Calculated properties

hexagonal cadmium telluride (CdTe) | r2SCAN, harmonic | lattice vibrational entropy (r2SCAN, T = 298 K) 95.6 J/(mol K) | softest cell-doubling zone-boundary phonon in r2SCAN (imaginary frequencies given as negative) 24 1/cm | highest optical phonon frequency at the Gamma point calculated with r2SCAN without LO/TO splitting 142 1/cm | first moment of the normalized r2SCAN phonon density of states 99 1/cm | E_ZPE (r2SCAN) 18.4 meV per atom | wavenumber of the largest imaginary mode at the r²SCAN level (written as negative, 0 if absent) 0 1/cm; vs experiment: CdTe (F-43m): standard entropy = 100.4 J/(mol K) (298 K), highest zone-centre phonon = 141 cm⁻¹ (Raman scattering)
tetragonal platinum(II) oxide (PtO) | r2SCAN, harmonic | lattice vibrational entropy (r2SCAN, T = 298 K) 43.4 J/(mol K) | softest cell-doubling zone-boundary phonon in r2SCAN (imaginary frequencies given as negative) 48 1/cm | highest optical phonon frequency at the Gamma point calculated with r2SCAN without LO/TO splitting 642 1/cm | first moment of the normalized r2SCAN phonon density of states 355 1/cm | E_ZPE (r2SCAN) 66.1 meV per atom | wavenumber of the largest imaginary mode at the r²SCAN level (written as negative, 0 if absent) 0 1/cm; vs experiment: highest zone-centre phonon = 657 cm⁻¹ (B1g, highest of Raman-active modes only, Raman scattering)
half-Heusler LiCdSb | r2SCAN+rVV10, harmonic | lattice vibrational entropy (r2SCAN, T = 298 K) 114.9 J/(mol K) | softest cell-doubling zone-boundary phonon in r2SCAN (imaginary frequencies given as negative) 34 1/cm | highest optical phonon frequency at the Gamma point calculated with r2SCAN without LO/TO splitting 245 1/cm | first moment of the normalized r2SCAN phonon density of states 149 1/cm | E_ZPE (r2SCAN) 27.7 meV per atom | high-to-low edge ratio of the lowest-lying vibrational band gap at the r2SCAN level (1 if no gap opens) 1.08
cubic La3Au3Sb4 [I-43d] | r2SCAN+rVV10, harmonic | lattice vibrational entropy (r2SCAN, T = 298 K) 448 J/(mol K) | softest cell-doubling zone-boundary phonon in r2SCAN (imaginary frequencies given as negative) 40 1/cm | highest optical phonon frequency at the Gamma point calculated with r2SCAN without LO/TO splitting 153 1/cm | first moment of the normalized r2SCAN phonon density of states 102 1/cm | E_ZPE (r2SCAN) 18.9 meV per atom | high-to-low edge ratio of the lowest-lying vibrational band gap at the r2SCAN level (1 if no gap opens) 1.13